r2SCAN predicts that Sr3Al2O5Cl2 (space group I4/mmm) (no spin) has a D_calc of 4.38 g/cc and an atomisation energy per atom of 5.59 eV atom⁻¹.
PBE+D3 gives Al4P2AsSb (space group Cm) (+3% uniaxial strain along [010]) a calculated minimum vertical band gap of 0.942 eV.
r2SCAN gives interstitial O (O_i) in TiCoGe (titanium cobalt germanide) (space group P-62m) a binding energy of a single interstitial O atom of 1.95 eV, a volume change on inserting one O atom of 7.7 Å³ and a M_tot(host cell + one O atom) − M_tot(host cell) of 0.00 μB.
r²SCAN+rVV10 gives CsP2 (space group P21/m) (no spin) a formation energy per atom of -0.49 eV atom⁻¹.
PBE+rVV10L gives Al2AsPS4Se4 (space group P-4) (2 + 2 superlattice) an electron effective mass m* of 1.03 mₑ.
PBEsol+DMFT at 600 K, paramagnetic gives Fe2RuO3Cl4 (space group Immm) (double counting: following, kelvin: 600) a DMFT band gap in the paramagnetic phase of 0.0 eV, a largest screened local moment along one axis from paramagnetic DMFT of 4.7 μB and a max. local √⟨m_z²⟩ (DMFT) of 4.75 μB.
r2SCAN gives K2PbIn2O6 (space group C2/m) a formation energy per atom of -1.62 eV atom⁻¹.
PBEsol predicts that wurtzite CdS (space group P63mc) (at 2 GPa) has a lowest optical-branch frequency at the BZ center (negative for an imaginary mode) of 36.92 cm⁻¹, a κl,avg (300 K) of 10.81 W/mK, a basal-plane (⊥ c) lattice thermal conductivity at T = 300 K of 10.53 W/mK, a lattice thermal conductivity in the c direction at 300 K of 11.39 W/mK and a lattice thermal conductivity (κxx + κyy + κzz)/3 at 300 K with one isotope per element of 11.31 W/mK. Experiment gives CdS (P63mc) at ambient pressure a thermal conductivity of 20 W/(m K) (283 K, handbook value) and a thermal conductivity of 20 W/(m K) (along c, 300 K). Experiment gives CdS (greenockite, P63mc) at ambient pressure a thermal conductivity of 14 W/(m K) (in the basal plane).
HSE06 gives Cd2Si2SbAs3 (space group C2) a calculated electronic band gap of 1.09 eV.
r2SCAN gives Mg2ZnN2 (magnesium zinc nitride) (space group P-3m1) a formation energy per atom of -0.41 eV atom⁻¹.
PBEsol predicts that ZrSb2 (space group P4/nmm) (wavelength: 633, thickness: 10) has a minimum plasma frequency over polarization directions of 2.25 eV, a reflectance at 633 nm of 60 %, a plasmonic figure of merit −ε′/ε″ at 633 nm of 0.00, a CIE 1976 lightness (L*) of 81, an a* (+ red, − green) of 0.00 and a CIELAB b* of 4.
PBEsol predicts that KNaSc2O4 (potassium sodium scandium oxide) (space group R-3m) has a D_calc of 3.59 g/cc.
rev-vdW-DF2 predicts that La2CdH2 (lanthanum cadmium hydride) (space group I4/mmm) has a formation energy per atom of -0.53 eV atom⁻¹.
r2SCAN predicts that SrLaTiO4 (strontium lanthanum titanium oxide) (space group Cmcm) has a calculated electronic band gap of 0.00 eV.
linear response in r²SCAN gives OsRhAs2 (osmium rhodium arsenide) (space group Pmn2_1) a λep (r2SCAN) of 0.67.
PBE gives AgHgF8 (silver mercury fluoride) (space group P-1) a magnetic moment of 0.10 μ_B/atom.
WC predicts that the Ni-Cu-Sn compound Ni3Cu3Sn2 (space group P-6m2) has an electronic DOS in a window of about ±0.2 eV centered on the Fermi energy of 0.543 states/eV per atom.
r²SCAN+rVV10 predicts that BaSrTh2N4 (space group R-3m) has a formation energy per atom of -1.53 eV atom⁻¹.
r²SCAN, of the electrons alone, at long wavelengths predicts that Cu2BeCl4 (copper beryllium chloride) (space group I-42m) has a refractive index n of 1.865 and a Δn of 0.015.
r2SCAN gives KLiWO4 (space group P63) a formation energy per atom of -2.39 eV atom⁻¹.
r2SCAN gives ScCrC2 (space group Pmmn) a formation energy per atom of -0.37 eV atom⁻¹.
PBE gives AlSnO2N (space group Cc) a bulk modulus B0 of 176 GPa.
r2SCAN gives Li4Hf16Pd17Sn17 (space group I-4) a D_calc of 10.24 g/cc, an energy above the convex hull of competing phases of -4 meV/atom and an atomisation energy per atom of 5.07 eV atom⁻¹.
PBE+D3(BJ) gives CaZn3O4 (space group P-43m) a direction-averaged hole mass mh (harmonic mean) of 0.944 mₑ, a polycrystalline shear modulus in the Voigt-Reuss-Hill approximation of 18.86 GPa, a Hill Young's modulus EH of 53.41 GPa, an elastic modulus C11 of 120.6 GPa and an elastic modulus C12 of 99.20 GPa.
DD-RSH-CAM with spin-orbit coupling gives Ga6Al2S9 (space group P3m1) a calculated difference between the lowest direct and fundamental band gaps (E_dir − Eg) in DD-RSH-CAM of 0.68 eV.
r²SCAN+rVV10 predicts that Cs4PtH4 (cesium platinum hydride) (space group I4/mmm) has a D_calc of 4.87 g/cc, an energy above the convex hull of competing phases of 26 meV/atom and an atomisation energy per atom of 2.41 eV atom⁻¹.
r2SCAN gives CsNiAs (space group Pnma) a formation energy per atom of -0.45 eV atom⁻¹.
r2SCAN predicts that Ti2B2C (space group R-3m) has a mean atomic volume of 9.2 Å³/atom.
PBEsol+DMFT at 600 K with a fixed double counting, paramagnetic predicts that roaldite (tetrairon nitride) (double counting: fixed, kelvin: 600) has a DMFT-calculated electronic gap of the paramagnet of 0.0 eV, a largest screened local moment along one axis from paramagnetic DMFT of 2.7 μB and a max. local √⟨m_z²⟩ (DMFT) of 2.90 μB.
PET-MAD-S 1.6+D3(BJ) (machine-learned potential) predicts that B4 zinc(II) oxide (at 7.5 GPa) has a mean atomic volume of 11.2 Å³/atom. In the lab, ZnO (P63mc) at ambient pressure shows a volume of 11.90 Å³/atom (293 K, diffraction).
r2SCAN predicts that YPt2Be2C (yttrium platinum beryllium carbide) (space group I4/mmm) has a minimum over directions of the r2SCAN phonon-limited resistivity ρ at 300 K of 6.03 uOhm cm, a ratio of the largest to the smallest principal resistivity calculated with r2SCAN of 6.7, a phonon contribution to the resistivity at 77 K (Ziman formula, r2SCAN meta-GGA) of 1.38 uOhm cm, a temperature coefficient of resistivity (TCR) due to electron-phonon scattering at 300 K, calculated with r2SCAN of 0.389 % per K, a Drude relaxation time at 300 K (r2SCAN) of 22.3 fs and a r2SCAN plasma frequency of 5.11 eV.
PBE+U gives LiFe2OF5 (space group C2) a mean atomic volume of 12.0 Å³/atom.